Computed values

Eu2NiRh (Amm2) / r2SCAN meta-GGA / formation energy -0.27 eV/atom
LiCuMn3S4 (Pban) / DFT (PBE) / volume 19.9 Å3/atom
Bi2NiTi4 (I4/mcm) / r2SCAN meta-GGA / mass per unit volume 8.16 g cm⁻³ / cohesive energy per atom 4.33 eV/atom
MnMgSeTe (Pm) / HSE06 hybrid DFT / computed lowest direct band-gap energy E_dir 1.084 eV / largest atomic spin magnetic moment 4.457 μ_B
Al2PAs (P3m1), -1.2% (11-20) biaxial strain / DFT (PBEsol) (remark: without LO-TO splitting) / maximum zone-center phonon frequency (no LO-TO splitting) 423 cm^-1
Os3ThAs2 (P6/mmm) / the learned potential PET-MAD, at its own relaxed structure and not DFT's / MLIP-relaxed volume 17.42 Å3/atom / ML-potential energy of formation for structures optimised with the same potential -0.099 eV/atom / formation energy with respect to competing phases, with relaxations and energies from the same ML interatomic potential 528 meV/atom
SnKP (P63/mmc) / rSCAN (remark: doubtful: it includes the strain energy of another functional's geometry) / formation energy -0.11 eV/atom
Co3ZrB2 (R-3m) / r2SCAN meta-GGA / volume 10.0 Å3/atom [lab value: Co3ZrB2 (P6/mmm): volume = 10.39 Å³/atom (diffraction)]
P2S2Br8 (P-1) / r2SCAN+D4 / formation energy -0.28 eV/atom
Cd2SSe (R3m) / r2SCAN meta-GGA / computed band-gap energy 1.05 eV
iron difluoride (FeF2) (C2/m) / r2SCAN+U / magnetic moment per atom 0.44 μB per atom [lab value: FeF2 (amorphous): saturation moment per atom = 1.3 μB (film, approximate; saturated at high field, below 21 K, magnetization)]
NaNbSeS (P3m1) / r2SCAN meta-GGA / mass per unit volume 4.90 g cm⁻³ / energy relative to competing phases 31 meV/atom / cohesive energy per atom 4.53 eV/atom
Ca5Tl4Cs6Br20 (P1) / r2SCAN+rVV10 / magnetic moment per atom 0.00 μB per atom
BiRbO2 (C2/c) / a calculation of effective masses (r2SCAN on HSE06's structure, without spin-orbit coupling) / smallest principal effective mass of holes 0.95 m_0 / highest hole effective mass in any crystal direction 7.81 m_0 / splitting between the top two valence bands at the VBM 0.89 eV / minimum CB to CB+1 separation ΔE_min around the CBM 1.14 eV / minimum VB1–VB2 splitting over states near the VBM 0.69 eV
2H-silver gallate / DFT (PBEsol) / computed band-gap energy 0.70 eV [lab value: AgGaO2 (α, delafossite, R-3m): band gap = 2.38 eV]
Cd4SeS3 (P-43m) / DFT (PBE) / formation energy -0.63 eV/atom
Cs2Zr3O7 (P-421m) / r2SCAN+rVV10 / magnetic moment per atom 0.00 μB per atom
ReCs2Cl2F4 (C2/m) / r2SCAN+rVV10 / formation energy -2.41 eV/atom
CaB2C4 (Amm2) / HSE06 hybrid DFT / volume 11.3 Å3/atom
TiCrO3 (Cmmm) / r2SCAN+U / site magnetic moment (max.) 3.19 μ_B / spontaneous magnetization 0.00 T / energy of the lowest non-ferromagnetic order relative to the ferromagnetic state -174.3 meV per magnetic atom
trisodium orthovanadate (Na3VO4) (Pmn21) / r2SCAN meta-GGA / mass per unit volume 2.60 g cm⁻³ / energy relative to competing phases -82 meV/atom / cohesive energy per atom 4.75 eV/atom [lab value: Na3VO4 (cubic): density = 2.722 g/cm³]
TiNbB4 (Immm) / r2SCAN meta-GGA / formation energy -0.95 eV/atom
Th2PbN2 (I4/mmm), wavelength: 633, thickness: 10 / r2SCAN meta-GGA / lowest plasma energy Ep over electric-field directions 1.51 eV / energy width ΔE of the transparent range above the lowest plasmon resonance 0.58 eV / reflectance R at λ = 633 nm 15 % / localised surface plasmon Q factor (−ε1/ε2) for 633 nm light 0.00 / L* 56 / a* value -4
barium chlorite (Ba(ClO2)2) (C2/m) / r2SCAN, of the electrons alone, at long wavelengths / refractive index anisotropy (Δn) 0.289 / refractive index (RI) 1.759
TaNbS2Cl2 (P3m1) / vdW-DF-cx (remark: with a line 86% as strong at 319 cm⁻¹) / wavenumber of the most intense Raman band in the region above 50 cm⁻¹ 332 cm^-1
TaGeSi (P3212), (0001) surface, 6.7 Å film / DFT (PBE) / work function 4.27 eV
zinc monoselenide (ZnSe) / DFT-LDA / effective mass of electrons 0.08 m_0 [lab value: electron mass = 0.17 m_e (cubic)]
TiCoSi (P-62m) / r2SCAN meta-GGA / formation energy -0.74 eV/atom
boron nitride (BN) (Fmm2), +0.5% (010) biaxial strain / rev-vdW-DF2 / volume 9.1 Å3/atom [lab value: unstrained BN (F-43m): volume = 5.91 Å³/atom (diffraction)]
Fe5Li2S8 (C2/m) / r2SCAN meta-GGA / mass per unit volume 3.55 g cm⁻³ / energy relative to competing phases 103 meV/atom / cohesive energy per atom 3.99 eV/atom / Fermi-level density of states 0.20 per eV per atom
Au2BaGeS4 (I222) / HSE06 hybrid DFT / computed direct gap Eg^dir 1.70 eV
chlorine(V) fluoride (ClF5) (Pnma), NM calculation / r2SCAN meta-GGA / mass per unit volume 2.51 g cm⁻³ / cohesive energy per atom 1.61 eV/atom